{"formula": "La2Pd3Sn4Ge", "sg": "P-4m2", "xc": "DFT (r2SCAN)", "total DOS at the Fermi energy calculated with SOC [per eV per atom]": 0.46}
{"formula": "AgTaF₆", "sg": "P3̄1c, #163", "xc": "DFT (r2SCAN)", "hole effective mass mh* in the (001) plane [m0]": 13, "effective mass of holes in the c direction [m0]": 6.5}
{"formula": "AuBi", "sg": "P6₃/mmc, #194", "xc": "r2SCAN+rVV10", "B0 [GPa]": 91}
{"formula": "diamond cubic Si", "sg": "Fd-3m", "case": "S on Si's site next to interstitial Ni", "xc": "hybrid DFT (HSE06)", "remark": "shallow levels aren't counted", "upper limit of the stable charge-state range [e]": 2}
{"formula": "TbBi", "sg": "Fm3̄m, #225", "xc": "r2SCAN+rVV10", "imaginary part of the interband dielectric function at 3 eV": 13, "imaginary part of the interband dielectric function at 5 eV": 9.1}
{"formula": "ordered ZnSnSb₁.₅As₀.₅", "sg": "C2, #5", "case": "holes in the valence band", "xc": "HSE06 + spin-orbit coupling", "absolute Seebeck coefficient S(T = 900 K) at doping level N = 1e+18 cm⁻³ [μV K⁻¹]": -31, "absolute Seebeck coefficient S(T = 900 K) at doping level N = 1e+19 cm⁻³ [μV K⁻¹]": 298, "absolute Seebeck coefficient S(T = 900 K) at doping level N = 1e+20 cm⁻³ [μV K⁻¹]": 180}
{"formula": "Hf₂GaC", "sg": "R3m, #160", "xc": "DFT (r2SCAN)", "imaginary part of the interband dielectric function at 0.5 eV": 37, "imaginary part of the interband dielectric function at 0.75 eV": 38, "imaginary part of the interband dielectric function at 1 eV": 25, "imaginary part of the interband dielectric function at 1.25 eV": 16, "imaginary part of the interband dielectric function at 1.5 eV": 18, "imaginary part of the interband dielectric function at 2 eV": 15}
{"formula": "La2FeGe4", "sg": "Amm2", "case": "(010) surface, 8.7 Å film", "xc": "DFT-PBEsol", "E_surf [J m⁻²]": 1.32}
{"formula": "SrRhCuAs₂", "sg": "I4̄m2, #119", "xc": "DFT (r2SCAN)", "unscreened Drude plasma frequency ħω_p [eV]": 4.10, "smallest principal value of unscreened ħω_p [eV]": 3.18, "lowest plasmon energy [eV]": 15.10, "LSPR quality factor −ε′/ε″ (λ = 633 nm)": 0.57, "solar-weighted absorptance of an optically thick sample [%]": 45, "daylight transmission at 10 nm thickness [%]": 51}
{"formula": "Sr₂Pt₃AlSi₄", "sg": "P4̄m2, #115", "xc": "DFT (r2SCAN)", "ωp [eV]": 4.91, "Fermi-surface rms average of vF [×10⁵ m/s]": 7.13, "resistivity–mean free path product (ρλ) [×10⁻¹⁶ Ω m²]": 14.9, "ħω_p,min [eV]": 3.40, "largest principal value of ωp [eV]": 5.52, "ρλ product along the best axis [×10⁻¹⁶ Ω m²]": 12.1}
{"formula": "Lu₃BC₃", "sg": "Cmcm, #63", "xc": "DFT (r2SCAN)", "highest phonon energy ħω_max [meV]": 180}
{"formula": "CsAuBr3", "sg": "C2/m", "measured": "CsAuBr3 (I4/mmm): band gap = 1.6 eV (optical measurement)", "xc": "hybrid DFT (HSE06)", "calculated bandgap energy [eV]": 1.74}